First-principles data

Formula	Space group	System	measured	Theory	Result
zinc-blende aluminium phosphide	F-43m	-1% biaxial strain in the (001) plane	-	GGA-PBEsol	isotropic shear modulus μ (Hill approximation) 45.87 GPa; VRH-averaged elastic modulus E 117.7 GPa; ΔE vs. the undeformed cell 1.660 meV/atom; direction-averaged in-plane stress σ<sub>ip</sub> (positive for tension) -1.307 GPa; Hill-averaged Poisson ratio 0.283
L12 TaCo3	Pm-3m	-	density 12.25 g/cm³ (α, Cu3Au type, X-ray density, metastable phase, X-ray diffraction)	r²SCAN	density 12.54 g/cc; total DOS at the Fermi energy 0.67 per eV per atom
ScInN<sub>2</sub>	P4/nmm	-	-	MACE-MPA-0 (machine-learned potential)	minimum optical phonon frequency ω<sub>min</sub> at the Γ point (imaginary modes negative) 103.1 1/cm
W<sub>4</sub>Al<sub>2</sub>CN	P-3m1	-	-	GGA-PBEsol	minimum optical phonon frequency ω<sub>min</sub> at the Γ point (imaginary modes negative) 30.36 1/cm
Sn<sub>3</sub>Ge<sub>3</sub>As<sub>8</sub>	R-3m	at 0.5 GPa	-	CHGNet 0.3.0 (machine-learned potential)	cell volume per atom 25.6 A^3/atom
CuZnSe2	R3m	(11-20) surface, 4.0 Å film	-	GGA-PBE	density of states within about 0.2 eV of the Fermi energy 0.915 states/eV per atom
fluorite cadmium(II) fluoride	Fm-3m	-1.6% biaxial strain in the (001) plane	-	GGA-PBEsol	ΔE vs. the undeformed cell 4.246 meV/atom; direction-averaged in-plane stress σ<sub>ip</sub> (positive for tension) -3.237 GPa
Chevrel-phase Li<sub>2</sub>Mo<sub>3</sub>S<sub>4</sub>	-	temperature: 600, bands: hse06, doping: 21	-	Boltzmann transport at a constant relaxation time (r2SCAN's bands fitted to HSE06's, with spin-orbit coupling)	CRTA Seebeck coefficient α at a p-type doping level of 10²¹ cm⁻³ and 600 K 182 μV/K; conductivity effective mass m*<sub>c</sub> at 600 K for a hole concentration of 10²¹ cm⁻³ 4.90 mₑ; hole complexity factor at 600 K and p = 10²¹ cm⁻³ 0.8; power factor S²σ at optimal hole doping at 600 K for a relaxation time of 10 fs 19.1 μW/(cm K²); maximum p-type power factor along the best axis at 600 K (τ = 10 fs) 24.7 μW/(cm K²); ratio of the maximum p-type power factor along the best axis to the worst-axis power factor at the same carrier concentration and 600 K 1.5
Li5Bi6	Immm	-	-	GGA-PBE	net spin moment 0.00 μB/atom
wurtzite aluminum nitride	-	at 1.5 GPa	-	GGA-PBEsol	relative volume variation -0.730 %
Li<sub>3</sub>Cu<sub>2</sub>SbO<sub>6</sub>	C2/c	-	-	r²SCAN	cell volume per atom 9.6 A^3/atom
zinc-blende indium(III) arsenide (311)	-	-	InAs (F-43m): surface energy 0.43 J/m² (single crystal, (110) face, indentation)	r2SCAN+rVV10	E<sub>surf</sub> 0.85 J/m^2
Rb<sub>3</sub>PdH<sub>5</sub>	P4/mbm	-	-	r²SCAN	ω<sub>max</sub>(Γ) without LO-TO splitting 1893 1/cm; strongest IR peak wavenumber 1520 1/cm; fraction of the total IR intensity in the strongest line 28 %; IR intensity of the strongest mode 2362 km/mol per formula unit; summed intensity of all IR-active modes per unit volume 46.31 km/mol per Å³
rock-salt lead(II) selenide	-	-	shear modulus 25.3 GPa (300 K, ultrasonic pulse-echo), Young's modulus 65.2 GPa (300 K, ultrasonic pulse-echo), C11 123.7 GPa (rock salt, 298 K), C12 19.3 GPa (300 K), C44 15.9 GPa (300 K), Poisson's ratio 0.29 (300 K, ultrasonic pulse-echo)	DFT-LDA	isotropic shear modulus μ (Hill approximation) 32.36 GPa; VRH-averaged elastic modulus E 82.07 GPa; second-order elastic constant C<sub>11</sub> 153.1 GPa; second-order elastic constant C<sub>12</sub> 11.92 GPa; second-order elastic constant C<sub>44</sub> 18.03 GPa; Hill-averaged Poisson ratio 0.268
In<sub>2</sub>Al<sub>2</sub>Sb<sub>2</sub>O<sub>7</sub>	P-3m1	-	-	r²SCAN	conduction-band effective mass 0.56 mₑ
TiRhCuIn	F-43m	-	-	r²SCAN	density 8.91 g/cc; cohesive energy 4.53 eV atom⁻¹; total DOS at the Fermi energy 0.78 per eV per atom
AgTe<sub>2</sub>I	P2<sub>1</sub>/c	-	-	r2SCAN+D3	density 6.03 g/cc; decomposition energy (negative if stable) -6 meV/atom
Na<sub>3</sub>TlSiO<sub>4</sub>	P-1	-	-	r²SCAN	net spin moment 0.00 μB/atom
copper (110)	Fm-3m	7.6 Å film	Cu (Fm-3m): mean surface energy 1.67 J/m²	MACE-MPA-0 (machine-learned potential)	E<sub>surf</sub> 1.51 J/m^2
Ca4SO3	Pm-3m	-	-	GGA-PBE	average electronic part of the relative permittivity 4.300; orientationally averaged refractive index in the long-wavelength limit 2.074; n<sub>e</sub> − n<sub>o</sub> 0.000
TlAlTe<sub>2</sub>	I-4m2	-	-	r2SCAN+rVV10	computed bandgap 0.61 eV
A7 phosphorus	R-3m	-	P (yellow (white) phosphorus, I-43m): density 1.82 g/cm³ (293 K)	optB86b-vdW	density 3.20 g/cc; decomposition energy (negative if stable) 15 meV/atom; total DOS at the Fermi energy 0.13 per eV per atom
aluminium oxyfluoride	P3m1	-	-	r2SCAN+D4	heat of formation -3.35 eV atom⁻¹
CmBO3	P21/m	-	-	r2SCAN+rVV10	largest site-resolved magnetic moment 6.41 Bohr magnetons; net magnetization 0.00 T; E(lowest non-FM order) − E(FM) -5 meV per magnetic atom